When c-Si is calculated with DFT-r2SCAN, the share of the positive part of the expansion at 300 K that modes with a negative Grüneisen parameter cancel, by r2SCAN is 28 %, the mean linear thermal expansion at 300 K in the full quasi-harmonic approximation by r2SCAN is 2.9 10⁻⁶/K, the highest thermal expansion in any direction at 300 K by r2SCAN is 2.9 10⁻⁶/K, the lowest thermal expansion in any direction at 300 K by r2SCAN is 2.9 10⁻⁶/K and the spread of the thermal expansion among the three axes at 300 K by r2SCAN is 0.0 10⁻⁶/K. Experiment gives it a linear thermal expansion coefficient of 2.6 10⁻⁶/K (300 K).